Formula; Space group; Functional; Result; measured
PSe₃V; R3̄, no. 148; HSE06+D3; "calculated direct band gap 2.79 eV; mass density 5.05 g/cm³"; -
IrIBr2; C2/m; HSE; calculated direct band gap 2.36 eV; -
CeCl2F6; P-1; HSE; calculated direct band gap 2.32 eV; -
BBa₂InSe₅; Pm, no. 6; r²SCAN; calculated direct band gap 2.12 eV; -
ArCl₃CsZn; Cc, no. 9; HSE; calculated direct band gap 5.98 eV; -
Cl₈I₃Sb; P1̄, no. 2; HSE; calculated direct band gap 2.27 eV; -
Cu₂HgI₄; P4̄2m, no. 111; r²SCAN; calculated direct band gap 0.65 eV; Cu2HgI4 (I-42m): band gap 1.96 eV (film, optical measurement)
trigonal I₃Sb; -; HSE; calculated direct band gap 2.58 eV; band gap 2.2 eV